First-principles data

| crystal | symmetry | case | experimental value | functional | result |
|---|---|---|---|---|---|
| Mg₅PdAu₆ | Immm | - | - | r2SCAN meta-GGA | bare plasma frequency ωpl 6.84 eV; √⟨v_F²⟩ 10.5 ×10⁵ m/s; ρ·λ 11.5 ×10⁻¹⁶ Ω m²; min. plasma freq. 6.43 eV; maximum plasma frequency 7.15 eV; resistivity × MFP along the best axis 10.8 ×10⁻¹⁶ Ω m² |
| RbKAuBi | Pbcm | - | - | HSE06 hybrid DFT | calculated band gap 1.53 eV |
| IrPd₂B | Pnma | - | - | r2SCAN meta-GGA | heat of formation -0.07 eV per atom |
| Sn₅SbTe₄ | R3̄m | (0001) slab | - | r2SCAN+rVV10 | E_vac − EF 4.40 eV |
| orthorhombic MgSiN2 | Pna21 | - | - | r2SCAN meta-GGA | single-axis rms displacement u_rms (Mg, 298 K) 0.069 Å; single-axis rms displacement u_rms (Si, 298 K) 0.052 Å; single-axis rms displacement u_rms (N, 298 K) 0.062 Å |
| CaNi7O12 | Im-3 | - | - | r2SCAN meta-GGA | Curie point temperature 450 K; molecular-field ordering temperature 632 K; asymptotic Curie temperature 293 K; magnon band width 1020 meV |
| PdP3O9 | Cc | - | - | r2SCAN meta-GGA | m*h (3° off [101̄]) 2.7 m_0; hole mass along the b-axis 7.3 m_0; m*h (21° off [101]) 16 m_0 |
| cubic lutetium oxide | - | - | band gap 5.5 eV (optical edge) | BLYP | calculated smallest valence-to-conduction band separation at the same k-point 3.66 eV |
| NbRu₂Al | Fm3̄m | uniaxial [111] strain of +1% | - | HSE06 hybrid DFT | minimum optical phonon frequency ω_min at the Γ point (imaginary modes negative) 203.9 1/cm |
| Ni4IrPt5 | P4/mmm | - | - | r2SCAN meta-GGA | nickel 3d occupation number per atom 8.7; barycentre of the filled part of the Ni 3d band referenced to the Fermi energy -2.04 eV; iridium 5d occupation number per atom 7.9; barycentre of the filled part of the Ir 5d band referenced to the Fermi energy -3.44 eV; platinum 5d occupation number per atom 9.0; barycentre of the filled part of the Pt 5d band referenced to the Fermi energy -3.81 eV |
| Cd₄Te₃Se | P4̄3m | - | - | r2SCAN+rVV10 and r2SCAN | Fröhlich coupling constant α for electrons 0.306; e⁻ polaron binding energy 6.7 meV; polaron mass for electrons 0.094 m_0; αh 0.772; h⁺ polaron binding energy 17 meV; effective mass of the hole polaron 0.75 m_0 |
| Al2SeS | R3m | - | - | r2SCAN meta-GGA | density ρ 2.81 g/cc; energy relative to competing phases 24 meV/atom; cohesive energy Ec 4.08 eV per atom |